yttrium nickel borocarbide [I4/mmm]; PBEsol; a-axis lattice constant 3.503 angstrom; unit-cell parameter c 10.32 angstrom; ρ 6.292 g cm⁻³; mean NN distance 1.847 angstrom; vs expt.: a = 3.529, c = 10.538 Å (300 K)
rutile-type zinc fluoride; PBEsol; a-axis lattice constant 4.711 angstrom; unit-cell parameter c 3.133 angstrom; ρ 4.938 g cm⁻³; mean NN distance 2.023 angstrom; vs expt.: a = 4.703, c = 3.134 Å (rutile), density 4.9 g/cm³ (tetragonal)
CoNiSi₄ [R3̄m], substitutional Sn on the Si site (10-fold site), 1 out of 16; LDA; a-axis lattice constant 3.793 angstrom; unit-cell parameter c 18.61 angstrom; average distance from the impurity site to the 10 nearest atoms 2.597 angstrom; change in average atomic volume 3.383 %
Ga₂AlN₃ [I4̄m2], under biaxial strain of -1% in the (001) plane; PBEsol; a-axis lattice constant 3.124 angstrom; unit-cell parameter c 13.49 angstrom; ρ 5.255 g cm⁻³; mean NN distance 1.916 angstrom; shortest Al nearest-neighbour distance 1.893 angstrom; largest Al–ligand distance in the first coordination shell 1.893 angstrom
half-Heusler LiAlSi; PBEsol; a-axis lattice constant 5.913 angstrom; ρ 1.992 g cm⁻³; mean NN distance 2.561 angstrom; shortest Li nearest-neighbour distance 2.561 angstrom; largest Li–ligand distance in the first coordination shell 2.561 angstrom; vs expt.: a = 5.922 Å (MgAgAs type)
HfSiC₂ [P3m1], -2.4% [11̄00] uniaxial strain; PBEsol; a-axis lattice constant 3.308 angstrom; unit-cell parameter c 5.374 angstrom; ρ 7.412 g cm⁻³; mean NN distance 1.935 angstrom; shortest Si nearest-neighbour distance 1.852 angstrom; largest Si–ligand distance in the first coordination shell 2.003 angstrom
hexagonal nickel nitride; PBEsol; a-axis lattice constant 4.547 angstrom; unit-cell parameter c 4.238 angstrom; ρ 8.320 g cm⁻³; mean NN distance 1.857 angstrom; vs expt.: a = 4.616, c = 4.298 Å (hexagonal); Ni3N (hexagonal, P6322): density 7.66 g/cm³
KNO3 [R3m], +1% uniaxial strain along [1-100]; PBE; a-axis lattice constant 5.559 angstrom; unit-cell parameter c 9.388 angstrom; ρ 2.018 g cm⁻³; mean NN distance 1.586 angstrom; shortest N nearest-neighbour distance 1.270 angstrom; largest N–ligand distance in the first coordination shell 1.271 angstrom; vs expt.: unstrained KNO3 (R3m): a = 5.487, c = 9.156 Å (diffraction); unstrained KNO3 (niter, orthorhombic, Pnma): density 2.1 g/cm³